First-principles data

crystal	space group	case	experiment	method	remark	result
tetragonal Bi2CdCe	I4/mmm	-	-	r²SCAN+rVV10	-	saturation magnetization 0.12 T; spin polarisation P(E_F) 53 %
monoclinic AlZn2Ag2	C2/c	-	-	DFT (r2SCAN)	-	Ag 4d electron count per atom (filled states) 9.8; barycentre of the filled part of the Ag 4d band referenced to the Fermi energy -5.69 eV; Zn 3d electron count per atom (filled states) 10; barycentre of the filled part of the Zn 3d band referenced to the Fermi energy -7.96 eV; Al 3p electron count per atom (filled states) 3.1; barycentre of the filled part of the Al 3p band referenced to the Fermi energy -3.80 eV
cubic SiGe (110) on top of rhombohedral LaAlO3 (10-14)	-	-	-	r²SCAN+rVV10	-	ideal work of separation (W_sep) 1.94 J/m²; d_min (film–substrate) 1.75 Å; dipole potential step across the interface 2.59 eV
trigonal Mn3Ru7	P3m1	in the Fe7Mn3 lattice	-	DFT (r2SCAN)	-	near-Fermi-level density of states (DOS, window half-width ≈ 0.2 eV) 0.713 states/eV per atom
orthorhombic GaNi2Co5	Amm2	-	-	DFT (r2SCAN)	-	Co 3d partial density of states at the Fermi level per eV per Co atom 0.93; Ni 3d partial density of states at the Fermi level per eV per Ni atom 0.63; Ga 4s partial density of states at the Fermi level per eV per Ga atom 0.045; Ga 4p partial density of states at the Fermi level per eV per Ga atom 0.24
tetragonal Y8Ge5As	I-4	-	-	DFT (r2SCAN)	-	electrical resistivity of a square nanowire 8 nm wide at 300 K (r2SCAN, with any SOC correction) 263.5 μΩ cm; τ_Drude(300 K) 8.6 fs; electrical resistivity due to phonon scattering at 77 K in the Ziman approximation, using r2SCAN with any correction for spin-orbit interaction 38.44 μΩ cm; unscreened plasma frequency ω_p from the r²SCAN functional 1.59 eV; temperature coefficient of the phonon-limited resistivity at 300 K (r2SCAN, with any spin-orbit correction) 0.355 % per K; maximum-to-minimum directional resistivity ratio from r2SCAN with any spin-orbit coupling correction 1.04
orthorhombic WNbSe4	Pmmn	-	-	DFT (r2SCAN)	-	energy width of the hyperbolic regime 0.04 eV; chroma in the L*a*b* color space 2; lightness L* 67; a* value -1; b* component in CIE L*a*b* color space -2; minimum plasma frequency over polarization directions 1.05 eV
rhombohedral ZnHg4Br10	R-3m	-	-	hybrid DFT (HSE06)	-	calculated smallest direct band-gap energy E_g,dir 2.76 eV
ZnGa2S4	P-42m	-	-	DFT (r2SCAN)	-	ratio of bulk modulus to shear modulus 1.67; longitudinal elastic wave velocity (v_l) 5.24 km s⁻¹; sound velocity v_T (shear mode) 3.02 km s⁻¹; average acoustic velocity 3.36 km s⁻¹; θ_D 364 K; minimum lattice thermal conductivity 0.83 W m-1 K-1
monoclinic Sn5Pt2Ca5	C2/m	-	-	DFT (r2SCAN)	-	absorptive part of the interband relative permittivity at 0.5 eV 59; absorptive part of the interband relative permittivity at 0.75 eV 36; absorptive part of the interband relative permittivity at 1 eV 25; absorptive part of the interband relative permittivity at 1.25 eV 15; absorptive part of the interband relative permittivity at 1.5 eV 13; absorptive part of the interband relative permittivity at 2 eV 10
triclinic C18H12N2O2	P-1	-	-	r²SCAN+rVV10 shifted to the HSE06 gap	-	calculated blueshift of the absorption onset from the bandgap 0.01 eV; direct absorption onset at α = 10 μm⁻¹ 1.87 eV; ideal PCE at 0.5 μm absorber thickness (direct transitions only) 18.5 %
orthorhombic PdYBaS3	Cmcm	-	-	DFT (r2SCAN)	-	resistivity–mean free path product along the worst axis 78.4 ×10⁻¹⁶ Ω m²
orthorhombic Ca2SrTe3	Immm	Te vacancy, Wyckoff site 4j, x = 0.5, y = 0, z = 0.17, optimal growth conditions for forming the defect	-	r²SCAN+rVV10 with HSE06 band edges	further charges may be stable	defect formation enthalpy with the Fermi energy at midgap 0.01 eV
La2Cu2GeZn	P-6m2	-	-	HSEsol	-	calculated band gap 0.00 eV
cubic InCuIrZr	F-43m	-	-	DFT-PBEsol	-	near-Fermi-level density of states (DOS, window half-width ≈ 0.2 eV) 0.702 states/eV per atom; ⟨v_F⟩ 3.688 10⁵ m/s; isotropic shear modulus μ (Hill approximation) 42.10 GPa; modulus of elasticity (Hill average) 116.7 GPa; elastic tensor component C11 193.9 GPa; elastic tensor component C12 158.3 GPa
orthorhombic Ag5Mg5Ca2	Pmmm	-	-	DFT (r2SCAN)	-	bulk modulus B_0 50 GPa
monoclinic CdIrSr2	Cm	-	-	MACE-MPA-0 (machine-learned potential)	-	lowest q = 0 optical phonon frequency ν_opt (minus sign if imaginary) 64.64 cm-1
CuAuAl2Te4	I-4	electrons	-	HSE06 + spin-orbit coupling	-	peak τ-scaled power factor σS²/τ at 300 K under the constraint abs(S) ≥ 100 μV K⁻¹ 1.4 ×10¹⁰ W/(m K² s)
CoCrO4	Cmcm	at 300 K	-	r²SCAN+U	-	phonon frequency below which 50% of the heat is carried 78 cm-1; phonon frequency below which 90% of the heat is carried 183 cm-1
tetragonal MnCu2Cl4	I-4	-	-	hybrid DFT (HSE06)	-	theoretical density 3.265 g cm⁻³; mean distance to the closest neighbouring atom 2.356 Å; cell length a 5.473 Å; c-axis lattice parameter 11.00 Å; mean bond length between the Cu site and its 4 nearest neighbours 2.352 Å
β-molybdenum monoboride	-	-	-	DFT (r2SCAN)	-	net magnetic moment μ 0.00 μB per atom
tetragonal InPt2U2	P4/mbm	-	-	DFT (r2SCAN)	-	theoretical density 14.41 g cm⁻³; energy relative to the most stable decomposition products -15 meV per atom; cohesive energy per atom 5.74 eV/atom; electronic density of states at the Fermi level N(E_F) 1.02 per eV per atom
monoclinic AuFeO3	C2/m	-	-	DFT (r2SCAN)	-	average iron spin moment with its induced spin polarisation included 4.83 μB
tetragonal V3Mg4NaO12	I-42d	-	-	DFT (r2SCAN)	-	bulk modulus B_0 118 GPa
tetragonal zirconia	-	NSP calculation	ZrO2 (P42/nmc): volume = 11.13 Å³/atom (diffraction)	DFT (r2SCAN)	-	atomic volume 11.3 A^3/atom
orthorhombic HgRhLa	Cmcm	-	-	DFT (r2SCAN)	-	spectral reflectance R(λ) at 450 nm 48 %; spectral reflectance R(λ) at 550 nm 52 %; spectral reflectance R(λ) at 633 nm 56 %; spectral reflectance R(λ) at 650 nm 56 %
GdCuOSe	P4/nmm	-	-	DFT (r2SCAN)	-	AFM–PM transition temperature T_N 2.0 K; magnetic transition temperature (MFA) 9.7 K; Curie-Weiss temperature θ_CW -25 K; magnon band width 0.71 meV; spin-wave velocity v_sw (maximum) 0.11 km s⁻¹; min. magnon speed 0.09 km s⁻¹
orthorhombic ZnMg2BaSe4	Cmcm	-	-	r²SCAN+rVV10	-	ratio of bulk modulus to shear modulus 2.10; longitudinal elastic wave velocity (v_l) 4.26 km s⁻¹; sound velocity v_T (shear mode) 2.30 km s⁻¹; average acoustic velocity 2.57 km s⁻¹; θ_D 265 K; minimum lattice thermal conductivity 0.59 W m-1 K-1
monoclinic germanium monosulfide (GeS)	P21/m	Ge-site Al	-	r²SCAN+rVV10 with HSE06 band edges	The perfect crystal gains by a distortion that a defect or a carrier set off in another calculation, so it is probably unstable at 0 K, and these numbers are for the undistorted form	number of unpaired electrons (q = +1) 0.00; number of unpaired electrons (q = 0) 1; number of unpaired electrons (q = -1) 0.00
orthorhombic Ni6La5	Cmmm	-	-	DFT (r2SCAN)	-	NN Ni–Ni separation 2.35 Å; distance between the nearest lanthanum and nickel atoms 2.83 Å
monoclinic YSeO3F	P21/m	F on the O site, reduced coordinates (0.08, 0.25, 0.48), position 2e	-	hybrid DFT (HSE06)	-	(+/0) charge transition level above the VBM 2.32 eV; (+/0) charge transition level below the CBM 3.18 eV; (0/-) charge transition level above the VBM 3.31 eV; (0/-) charge transition level below the CBM 2.19 eV
monoclinic MgAg2SiSe3S	Cm	-	-	DFT (r2SCAN)	-	electron effective mass m* 0.20 m0